Computed values

According to r²SCAN with HSE06 band edges, Au on Li's site in LiAuF4 (C2/c) (remark: further charges may be stable) has a zero phonon line (electron capture at charge +1) of 2.26 eV, a relaxation energy (electron capture at charge +1) of 0.73 eV, a mean phonon energy (electron capture at charge +1) of 43 meV, a classical barrier to nonradiative capture (electron capture at charge +1) of 0.80 eV, an emission peak if radiative (electron capture at charge +1) of 1.53 eV and an emission width at 300 K (electron capture at charge +1) of 0.50 eV. According to r²SCAN+rVV10, tetragonal Sn$_{2}$SbSe (P4/mmm, no. 123) has a unscreened plasma energy of free electrons of 5.38 eV, a least unscreened plasma energy over polarisations of 5.20 eV, a lowest plasmon of 15.24 eV, a plasmonic quality −ε1/ε2 at 633 nm of 0.58, a sunlight absorbed by an opaque piece of 30 % and a daylight through a 10 nm film of 13 %. At the r2SCAN level, tetragonal Ir$_{2}$Ru (I4/mmm, no. 139) shows an electrons per atom (filled shells, Ru 4d) of 7.1, a band centre from the Fermi level (filled shells, Ru 4d) of -3.39 eV, an electrons per atom (filled shells, Ir 5d) of 7.8 and a band centre from the Fermi level (filled shells, Ir 5d) of -3.86 eV. According to B1WC, monoclinic FeRuP$_{4}$ (P2/m, no. 10) (biaxial ε$_{∥}$ = -1%, (001) plane) has a calculated band gap of 1.36 eV. At the r2SCAN level, orthorhombic IrPO$_{4}$ (Cmcm, no. 63) shows a formation energy of -1.57 eV/atom. According to r2SCAN, tetragonal Fe$_{2}$MgSr$_{4}$O$_{6}$S$_{2}$ (P-4m2, no. 115) (calculated at 600 K) has a frequency below which heat is carried in 100 nm grains (50%) of 85 cm-1 and a frequency below which heat is carried in 100 nm grains (90%) of 350 cm-1. At the HSE06 + spin-orbit coupling level, electrons in the conduction band of orthorhombic SnCdCu$_{2}$Te$_{2}$S$_{2}$ (Fmm2, no. 42) shows a highest power factor over relaxation time (with a coefficient of at least 100 microvolt per K, 300 K) of 2.8 ×10¹⁰ W/(m K² s). According to r2SCAN, TaMn2Pd8 (C2/m) has a field gradient Vzz (Ta) of 3.00 ×10²¹ V/m², a field gradient's asymmetry (Ta) of 0.63, a quadrupole coupling size (Ta) of 230 MHz, a highest NQR line (Ta) of 47.2 MHz, a field gradient Vzz (Mn) of -1.34 ×10²¹ V/m² and a field gradient's asymmetry (Mn) of 0.97. At the PBEsol level, tetragonal Ag$_{3}$Mn (I4/mmm, no. 139) (remark: not the ground state) shows a volume of 16.2 Å³/atom. According to r2SCAN, hexagonal CuAuBa$_{2}$P$_{2}$ (P-6m2, no. 187) has a formation energy of -0.95 eV/atom. At the PET-OMat-S (machine-learned potential) level, orthorhombic ordered Cd$_{0.4}$Hg$_{0.4}$Zn$_{0.2}$Te (Imm2, no. 44) (remark: without LO-TO splitting) shows a highest zone-center phonon of 165 cm-1. According to r²SCAN with HSE06 band edges, Al on Cd's site in CdAl4As4Se (R3m) (in the growth that favours it most) has a formation energy with Fermi level at valence band top (charge +1) of -1.05 eV, a formation energy with Fermi level at valence band top (charge 0) of 1.14 eV and a formation energy with Fermi level at valence band top (charge -1) of 3.48 eV. According to PBEsol, hexagonal IrGe (P6$_{3}$/mmc, no. 194) has a volume of 16.0 Å³/atom. In experiments on IrGe (Pnma), the volume is 15.37 Å³/atom (diffraction). According to r²SCAN+rVV10, Fm-3m Cu(110) on R-3c IrF3(10-14), fit 2 has a shortest distance across of 2.09 Å and an interface dipole of -2.52 eV. According to r²SCAN, harmonic, Pt8Ga7Sn8Sb (F-43m) has a lowest optical phonon at Γ (negative if imaginary) by r2SCAN of 44 cm⁻¹, a highest phonon at Γ without the LO shift by r2SCAN of 187 cm⁻¹, a lowest phonon among the waves that double the cell (negative if imaginary) by r2SCAN of 34 cm⁻¹, a most imaginary phonon (negative, or 0 if there is none) by r2SCAN of 0 cm⁻¹, a top of the phonon spectrum by r2SCAN of 187 cm⁻¹ and a mean phonon frequency by r2SCAN of 122 cm⁻¹. At the r2SCAN level, inverse spinel Ga$_{2}$CuO$_{4}$ (Imma, no. 74) (remark: without LO-TO splitting) shows a highest zone-center phonon of 725 cm-1. At the r²SCAN+rVV10 shifted to the HSE06 gap level, monoclinic Sr$_{2}$GeSe$_{2}$S$_{2}$ (P2$_{1}$/m, no. 11) shows a refractive index at 589 nm (along b) of 2.37, a refractive index at 589 nm (perpendicular to the bc plane) of 2.40 and a refractive index at 589 nm (along c) of 2.51. At the r2SCAN level, tetragonal ZnRu$_{4}$Zr$_{3}$ (P4/mmm, no. 123) shows a states at the Fermi level per eV per atom of its element (Zr 4d) of 0.27, a states at the Fermi level per eV per atom of its element (Ru 4d) of 0.39 and a states at the Fermi level per eV per atom of its element (Zn 3d) of 0.021. According to r²SCAN+rVV10, orthorhombic HfBa$_{2}$Se$_{3}$S (Immm, no. 71) has a bulk modulus of 57 GPa. According to r2SCAN, orthorhombic Ru$_{5}$Ti$_{2}$B$_{4}$ (Pbam, no. 55) (spin-paired calculation) has a density of 8.76 g/cm³, a cohesive energy of 6.57 eV/atom and a states at Fermi level of 0.309 per eV per atom. At the optPBE-vdW level, monoclinic Al$_{2}$Ba$_{3}$GeSi (C2/m, no. 12) shows a density of states within about 0.4 eV of the Fermi level of 0.491 states/eV per atom and an energy relative to the Imm2 order of -0.319 meV/atom. According to r2SCAN, monoclinic SiO$_{2}$ (P2$_{1}$/c, no. 14) has an energy above hull of 8 meV/atom, a cohesive energy of 6.46 eV/atom and a density of 2.34 g/cm³. When SiO2 (phase not stated) is measured, the density is 2.65 g/cm³ (crystalline). When SiO2 (α-tridymite) is measured, the cohesive energy is 6.3675 eV per atom (0 K). According to r2SCAN, a neutral vacancy on the Ba sublattice (VBa) in monoclinic Ir$_{6}$Ba$_{7}$O$_{19}$ (C2/m, no. 12) (4i, frac. coords. 0.07 0 0.66, μ_Ba at the Ba-rich limit) has a formation energy of 6.39 eV. At the r²SCAN with HSE06 band edges level, a vacancy on the H sublattice (VH) in monoclinic MgSO$_{4}$·H$_{2}$O (C2/c, no. 15) shows a unpaired electrons (charge 0) of 1 and a unpaired electrons (charge -1) of 0.00.